r2SCAN run on N4Sc4Ti [R-3m, rhombohedral], neutral vacant nitrogen site, N-rich chemical potentials finished: energy of formation = 3.8 eV
HSE06 + SOC run on double perovskite barium indium tantalate, valence-band holes finished: highest power factor normalised by the relaxation time at 300 K = 40 ×10¹⁰ W/(m K² s), highest power factor normalised by the relaxation time at 600 K = 74 ×10¹⁰ W/(m K² s), highest power factor normalised by the relaxation time at 900 K = 88 ×10¹⁰ W/(m K² s)
r²SCAN+rVV10 with HSE06 band edges run on K2AgAs3Se6 [P21/c], Sr on Ag's site, in the growth that favours it most (remark: further charges may be stable) finished: E_f(q = +1, EF = E_VBM) = 0.49 eV, E_f(q = 0, EF = E_VBM) = 1.86 eV, E_f(q = -1, EF = E_VBM) = 3.23 eV
r²SCAN+rVV10 run on minium (red lead) finished: cell volume per atom = 18 A^3/atom; vs experiment: volume 18.20 Å³/atom (293 K, diffraction)
MACE-MPA-0 (machine-learned potential) run on AlCoGe [Imma, orthorhombic] finished: Voigt–Reuss–Hill shear modulus = 37.40 GPa, modulus of elasticity (Hill average) = 102.1 GPa, maximum zone-centre vibrational frequency of the computational cell = 309.3 cm⁻¹, energy per atom referenced to the P4/nmm atomic arrangement = -21.27 meV atom⁻¹, Hill-averaged Poisson ratio = 0.365, polycrystalline longitudinal elastic wave velocity vl = 5.464 km/s
HSE06 run on cubic yttrium oxide, vacant yttrium site finished: net magnetic moment of the defect with charge 0 = 1 μ_B, net magnetic moment of the defect with charge -3 = 0 μ_B
HSE06 run on sodium hexafluoroaluminate (Na3AlF6) [Immm, orthorhombic], (001)-oriented surface, top layer NaF, then NaAlF4, from the bulk band edges finished: surface ionization potential = 9.0 eV
DSH run on F8Pb2Ti [C2/m, monoclinic] finished: calculated min. direct gap = 6.556 eV
HSE06+BSE run on wurtzite BeO [P63mc], +3.6% shear strain between [0001] and [1-100] finished: refractive index at 589 nm including excitonic effects = 1.809; vs experiment: unstrained BeO (bromellite, P63mc): refractive index 1.728 (single crystal, birefringent)
HSE06 run on Ca6GaN5 [P63/mcm], Ga on Ca's site finished: (1+/0) donor level above the valence band = 1.60 eV, (1+/0) donor level below the conduction band = 0.03 eV
r2SCAN run on C2TaTi [R-3m, rhombohedral] finished: ΔHf = -0.9 eV atom⁻¹
r²SCAN+U run on LaNiB3O7 [Cmme], at 300 K finished: size of cubic forces relative to harmonic forces in per cent for classical thermal motion = 11, 4ph percentage of the scattering rate of heat-carrying modes = 6, Wigner coherence term as a percentage of total κL = 5